Simulation summary

compound & space group & system & experimental value & functional & remark & result \\
\hline
AgCu$_5$S$_4$ & Cm & - & - & DFT-r2SCAN & the magnetic order is undecided & maximum local magnetic moment 0.16 μB; μ_0M_s 0.09 T; abs(P(E$_F$)) 21 %; energy of the lowest non-ferromagnetic order relative to the ferromagnetic state 1.2 meV per magnetic atom \\
2H-SiC & P63mc & +3% biaxial strain in the (0001) plane & unstrained SiC (P63mc): volume 10.34 Å³/atom (diffraction) & DFT-PBE & - & volume 11 A^3/atom \\
ordered BSe$_{0.5}$S$_{0.5}$ & R$\bar{3}$m & - & - & a learned potential, quasi-harmonic to first order, on a structure that the potential relaxed and DFT didn't & - & α$_c$ (300 K, MLIP) 6.9 10⁻⁶/K \\
alpha-hafnium metal & - & +4.5% [0001]/[11$\bar{2}$0] shear strain & - & DFT-PBEsol & - & electronic density of states near the Fermi level (within about 0.2 eV) 0.821 states/eV per atom; average band velocity magnitude at E$_F$ 3.585 10⁵ m/s; polarization-averaged intraband plasma energy 4.194 eV; mean ρ$_0$ × λ over crystal directions 13.40 10⁻¹⁶ Ω m²; ΔE vs. the undeformed cell 6.536 meV per atom; shearing stress (τ) 2.179 GPa \\
lanthanum polyphosphate & P2$_1$/c & - & - & a learned potential, harmonic, on a structure that the potential relaxed and DFT didn't & - & lowest Γ-point optical phonon frequency from a machine-learned potential (negative if imaginary) 30 1/cm; maximum phonon frequency at Γ from a machine-learned interatomic potential (no NAC) 1371 1/cm; minimum phonon frequency over cell-doubling q-points with a machine-learned interatomic potential (negative values denote imaginary frequencies) 12 1/cm; imaginary soft-mode frequency from an ML potential (most negative value, 0 if none) 0 1/cm; phonon ω$_{max}$ (MLIP) 1372 1/cm; MLIP-predicted mean phonon wavenumber 529 1/cm \\
Sr$_6$O$_3$N$_2$ & C2/m & - & - & DFT-PBE & - & theoretical density 4.36 g/cc; signed distance to the hull of all other phases (positive above) 68 meV per atom; cohesive energy 4.35 eV/atom \\
diberyllium carbide & Fm$\bar{3}$m & under an applied pressure of 15 GPa & - & DFT-HSE06 & - & calculated E$_{gap}$ 2.0 eV \\
NbCrSi & P$\bar{6}$2m & [11$\bar{2}$0] axis strained uniaxially by +0.8% & - & PET-OMat-S (machine-learned potential) & - & ΔE vs. the undeformed cell 0.686 meV per atom; longitudinal stress in uniaxial tension (+) or compression (−) 1.972 GPa \\
trigonal Zn₃CsPI₄ & P3m1 & - & - & r2SCAN+rVV10 & - & volume 34 A^3/atom \\
rock-salt strontium monoxide & Fm$\bar{3}$m & Vac$_{O}$[0], 32 atoms per supercell & - & DFT-r2SCAN & - & average outward displacement of the defect's nearest neighbors 0.063 Å; maximum host-atom displacement 0.063 Å \\
ordered Cs$_{0.5}$K$_{0.5}$Bi & P2$_1$2$_1$2$_1$ & temperature: 300 & - & Boltzmann equation in PET-MAD, on a structure that the potential relaxed and DFT didn't & - & average lattice thermal conductivity at 300 K from the Boltzmann transport equation with a machine-learned potential 0.23 W/m·K; lattice thermal conductivity (LTC) along the highest-LTC direction, MLFF-based BTE, 300 K 0.32 W/m·K; lowest principal lattice thermal conductivity (LTC) at 300 K from a phonon BTE calculation with a machine learning potential (MLP) 0.18 W/m·K; κ$_L$ anisotropy (max/min) at 300 K from the phonon BTE with an ML potential 1.83; isotropic average of κ$_l$ at 300 K in the absence of isotopic disorder (MLFF-based Boltzmann transport calculation) 0.23 W/m·K; mean frequency-normalised phonon linewidth at 300 K from MLIP-based Boltzmann transport 5.5 % \\
zavaritskite (bismuthyl fluoride) & - & - & - & DFT-r2SCAN & - & enthalpy of formation -1.9 eV/atom \\
Na$_2$PdC$_2$ & P$\bar{3}$m1 & (0001) in-plane biaxial strain of +2.4%, no out-of-plane cell relaxation & unstrained Na2PdC2 (P-3m1): smallest direct gap 2.09 eV (powder, diffuse reflectance) & DFT-PBEsol & - & calculated min. direct gap 0.772 eV \\
AlMoI2Br4 & Pmc21 & - & - & r2SCAN+U+rVV10 & - & enthalpy of formation -0.9 eV/atom \\
ordered InAs$_{0.25}$Sb$_{0.75}$ & P$\bar{4}$m2 & under an applied pressure of 1 GPa & - & PET-OMAD-S (machine-learned potential) & - & lowest ω$_{opt}$(Γ) (< 0 if imaginary) 37.96 1/cm \\
PaMnH$_8$ & Amm2 & - & - & the learned potential PET-OMATPES, at its own relaxed structure and not DFT's & - & volume V after geometry optimisation with a machine-learned force field 6.61 A^3/atom; MLIP formation energy (MLIP-relaxed structures) -0.148 eV/atom; MLIP energy above competing phases (MLIP-relaxed structures) 77 meV per atom \\
Sc$_2$SCl$_2$ & P$\bar{3}$m1 & wavelength: 633, thickness: 10 & - & PBEsol, for the best-conducting or the mean polarisation & - & ħω_p of the lowest plasmon (most conductive polarisation or polarisation average) 2.78 eV \\
Al$_3$PAs$_2$ & P3m1 & (10$\bar{1}$0)-plane biaxial strain: +2% & - & WC & - & effective mass of electrons 0.33 m₀ \\
K$_3$NaS$_3$Cl$_2$ & Pmn2$_1$ & - & - & DD-r2SCANH & - & bandgap difference (lowest direct − fundamental, DD-r2SCANH) 0.08 eV \\
Hf(CN2)2 & C2/c & gap: HSE06, wavelength: 589, thickness: 500 & - & r2SCAN+rVV10 with independent particles and HSE06's gap & - & difference in optical absorption threshold between polarizations 0.44 eV; abs. coeff. (589 nm) 0.00 per μm; ε$_∞$ (IPA) 4.21; constringence 15.2 \\
CdCl$_2$·H$_2$O & Pnma & - & formation enthalpy -688 kJ/mol for CdCl2(H2O)1 (298 K) & r2SCAN+rVV10 & - & enthalpy of formation -1.2 eV/atom \\
3R-MoSSe & R3m & sheet, 1 layer & - & PET-MAD-S 1.6+D3(BJ) (machine-learned potential) & - & cleavage energy E$_{cl}$ 0.5 J/m² \\
EuIrIn$_4$ & Cmcm & - & - & DFT-r2SCAN & - & G 30.4 GPa; elastic modulus 80 GPa \\
chalcopyrite BeSnAs$_2$ & - & - & - & DFT-r2SCAN & - & theoretical density 5.18 g/cc; signed distance to the hull of all other phases (positive above) -73 meV per atom; cohesive energy 3.45 eV/atom \\
TaMoN & R3m & - & - & DFT-PBEsol & - & lattice parameter a 2.940 Å; unit-cell edge length c 14.98 Å; theoretical density 12.92 g/cc; average nearest-neighbour interatomic distance 2.134 Å \\
RbBr$_2$ & C2/m & - & - & r2SCAN+rVV10 & without LO-TO splitting & ω$_{max}$(Γ) 183 1/cm \\
CdSnO$_2$ & P4mm & - & - & DFT (LDA) & - & calculated min. direct gap 0.938 eV \\
TlInF$_6$ & R$\bar{3}$ & - & - & DFT-r2SCAN & - & effective mass of electrons 0.55 m₀ \\
potassium methanoate & Imm2 & - & - & DFT-HSE06 & - & calculated E$_{gap}$ 6.7 eV \\
Li$_2$B$_2$S$_5$ & Cmme & temperature: 300 & - & Boltzmann equation in PET-MAD, on a structure that the potential relaxed and DFT didn't & - & average lattice thermal conductivity at 300 K from the Boltzmann transport equation with a machine-learned potential 1.76 W/m·K; lattice thermal conductivity (LTC) along the highest-LTC direction, MLFF-based BTE, 300 K 2.02 W/m·K; lowest principal lattice thermal conductivity (LTC) at 300 K from a phonon BTE calculation with a machine learning potential (MLP) 1.34 W/m·K; κ$_L$ anisotropy (max/min) at 300 K from the phonon BTE with an ML potential 1.50; isotropic average of κ$_l$ at 300 K in the absence of isotopic disorder (MLFF-based Boltzmann transport calculation) 1.79 W/m·K; mean frequency-normalised phonon linewidth at 300 K from MLIP-based Boltzmann transport 3.9 % \\
γ-indium(II) selenide & - & nanosheet, 3 layers thick & - & DFT (LDA) & - & cleavage energy E$_{cl}$ 0.2 J/m² \\
RbMoO$_3$ & Pm$\bar{3}$m & - & - & DFT-r2SCAN & the magnetic order is undecided & net spin moment 0.0 Bohr magnetons per atom \\